DFT results

We ran r2SCAN shifted to the HSE06 gap on Fr₃OsO₄ [I4/mmm] and found that its refractive index perpendicular to the c axis at 589 nm is 1.99 and its real part of the refractive index for E ∥ c at 589 nm is 1.77. We ran DFT (r2SCAN) on the (100) surface of Mg5Pt4Au [P4/mmm] (ending in 2 Mg (out of 5 Mg) over Pt3Au (out of Pt4Au) and 5 Mg) and found that its work function Φ is 3.7 eV. We ran r2SCAN with spin–orbit coupling on Rb₂CaZnF₆ [Fm3̄m] and found that its SOC-induced valence-band spin splitting is 0.00 meV, its VB spin-splitting coefficient α is 0.00 eV Å, its CB spin splitting is 0.00 meV and its conduction-band spin-splitting coefficient α is 0.00 eV Å. When the interface of In₀.₁₂₅Al₀.₅₆₂₅Ga₀.₃₁₂₅As with In₀.₅₆₂₅Al₀.₄₃₇₅As₀.₈₁₂₅P₀.₁₈₇₅, (001) orientation, at the in-plane lattice constant of InP is calculated with HSE06 with spin–orbit coupling, the barrier height for electrons going from the first layer to the second layer is -0.172 eV, the barrier height for holes going from the first layer to the second layer is 0.133 eV, the calculated band gap Eg of the first layer is 1.49 eV and the calculated band gap Eg of the second layer is 1.45 eV. When a BiOI/SnSe₂ van der Waals heterostructure is calculated with r2SCAN+rVV10, the interlayer binding energy is 11.7 meV Å⁻², the interlayer spacing is 3.64 Å and the interfacial dipole is -0.0658 eV. When C₂₄H₂₄N₂O₂ [P1̄] is calculated with r2SCAN+rVV10, the occupation n_2p per C atom is 2.8, the VBM-referenced center of mass of the occupied C 2p partial DOS is -4.78 eV, the occupation n_1s per H atom is 0.7, the VBM-referenced center of mass of the occupied H 1s partial DOS is -4.67 eV, the occupation n_2p per O atom is 4.5 and the VBM-referenced center of mass of the occupied O 2p partial DOS is -4.01 eV. We ran a fit to the RPA's screening (on r2SCAN's bands) on ordered SbBr₂.₅Cl₀.₅ [P1] and found that its screening parameter μ is 1.12 Å⁻¹. When beta-NaTiP₂O₇ is calculated with r2SCAN+U, the G is 36.9 GPa, the modulus of elasticity in tension is 94.6 GPa, the Poisson's ratio is 0.28, the crystal density is 3.05 g/cm3, the hydrostatic bulk modulus is 68.7 GPa and the universal elastic anisotropy index is 0.81. When wurtzite BP [P63mc] is calculated with PET-OMAD-S (machine-learned potential), the volume is 12 A^3/atom. Experiment gives BP (F-43m) a volume of 11.68 Å³/atom (diffraction). We ran DFT-PBEsol on Cu₂ZnGa₂Se₄S [Cm] and found that its calculated band-gap energy is 0.0 eV. We ran r2SCAN+U on InCrO₃ [Pnma] (for T = 600 K) and found that its median heat-carrier MFP is 10 nm, its thermal-conductivity-weighted median phonon group velocity is 3.2 km/s and its κ-weighted median phonon relaxation time is 2.6 ps. When I4/mmm MoSi2(110) on P-4m2 AlInP2(100) [zincblende (110)] is calculated with r2SCAN+rVV10 (remark: this method failed a lab check: work of separation), the work per unit area to separate the interface into two free surfaces is 1.71 J/m². We ran DFT (r2SCAN) on La₂Pt₂Sn [P4/mbm] and found that its D(EF) is 0.45 per eV per atom. When Zr₂TiPtS₈ [P2/m] (uniaxial strain ε = +2.4% along [010]) is calculated with rev-vdW-DF2, the calculated band-gap energy is 0.2 eV. When cubic BaSnO3 [Pm-3m] is calculated with DFT (r2SCAN), the Raman scattering efficiency of the most intense mode is 0 ×10⁻⁹ per cm per sr, the total Raman efficiency S_tot is 0 ×10⁻⁹ per cm per sr and the average high-frequency dielectric constant ε∞ is 4.35. In experiments on BaSnO3 (Pm-3m), the electronic permittivity is 3.39 (single crystal, 298 K, melt-grown, ellipsometry). When PtCu [P6₃/mmc] is calculated with SOGGA, the volume is 13 A^3/atom. When the interface of GaAs with In₀.₀₆₂₅Al₀.₉₃₇₅As₀.₉₃₇₅Sb₀.₀₆₂₅, (001) orientation, at the in-plane lattice constant of GaAs is calculated with HSE06 with spin–orbit coupling, the barrier height for electrons going from the first layer to the second layer is 0.084 eV, the barrier height for holes going from the first layer to the second layer is 0.376 eV, the calculated band gap Eg of the first layer is 1.304 eV and the calculated band gap Eg of the second layer is 1.764 eV. We ran GW (G₀W₀@r2SCAN) on MnGa₂S₄ [I4̄] and found that its calculated band-gap energy is 4.0 eV. Experimentally, it has a band gap of 3.47 eV (single crystal, in the basal plane, spectroscopic ellipsometry). When BaCaMg2Ge2 [P-3m1] is calculated with DFT (r2SCAN), the D(EF) is 0.094 per eV per atom. When Cs2ZnHfS4 [Fddd] is calculated with hybrid DFT (HSE06), the calculated minimum vertical gap between the valence and conduction bands is 4.24 eV, the calculated Eg^SOC is 4.24 eV and the calculated direct band gap with SOC is 4.24 eV. We ran AM05 on TiIrCu4 [F-43m] and found that its volume is 12 A^3/atom. When WSe₂ [P6̄m2] (pressurized to 4 GPa) is calculated with rev-vdW-DF2, the volume is 21 A^3/atom. Measurements on WSe2 (P63/mmc) at ambient pressure find a volume of 20.26 Å³/atom (diffraction). When Sm₂Cu₂Cd [P4/mbm] is calculated with r2SCAN, for the best-conducting or the mean polarisation (remark: above a zero of ε1 at 2.71 eV that is too damped to count), the lowest plasmon energy (best-conducting or mean polarization) is 12.22 eV. When C₆H₄CsNO₃ [P2₁/c] is calculated with r2SCAN+rVV10 shifted to the HSE06 gap, the refractive index at 589 nm for light polarized nearly perpendicular to the ab plane is 1.58, the n (E ∥ b, λ = 589 nm) is 1.87 and the refractive index at 589 nm for light polarized at 5° to a is 1.92.